DFT results

According to r2SCAN+U, K2UB2O6 (space group R-3m) has a magnetic moment at the U site of 1.68 μB.

According to r2SCAN meta-GGA, TiU4O4Se4 (space group C2/m) has a magnetic moment at the Ti site of 0.72 μB.

At the r2SCAN+U level, Cr2CoLi2O6 (space group C2/m) shows a magnetic moment at the Co site of 0.04 μB and a magnetic moment at the Cr site of 2.11 μB.

At the r2SCAN meta-GGA level, ordered V2Ge0.5Si0.5N (space group P-6m2) shows a magnetic moment at the Ge site of -0.03 μB.

According to r2SCAN meta-GGA, Y6NiSi2S14 (space group P3) has a magnetic moment at the Ni site of 1.41 μB.

At the r2SCAN meta-GGA level, NiC4N6 (space group P42/mnm) shows a magnetic moment at the Ni site of 1.66 μB. In experiments on NiC4N6 (Pnnm), the ordered moment is 2.21 μB (for Ni, neutron powder diffraction).

At the r2SCAN meta-GGA level, SrLa2RhO6 (space group P21/c) shows a magnetic moment at the Rh site of 0.55 μB.

According to r2SCAN meta-GGA, Eu2O2CN2 (space group P-3m1) has a magnetic moment at the Eu site of 5.95 μB and a magnetic moment at the O site of -0.11 μB.

At the r2SCAN meta-GGA level, GaFe5Ti2B2 (space group P4/mbm) shows a magnetic moment at the Ti site of -0.58 μB, a magnetic moment at the Ga site of -0.05 μB and a magnetic moment at the B site of -0.11 μB.

According to r2SCAN meta-GGA, Pb2IrF8 (space group C2/m) has a magnetic moment at the Ir site of 0.50 μB.

At the r2SCAN meta-GGA level, Co5Ta (space group Cmmm) shows a magnetic moment at the Ta site of -0.30 μB.

At the r2SCAN meta-GGA level, Ni9LaSr2 (space group R-3m) shows a magnetic moment at the Sr site of -0.04 μB and a magnetic moment at the La site of -0.08 μB.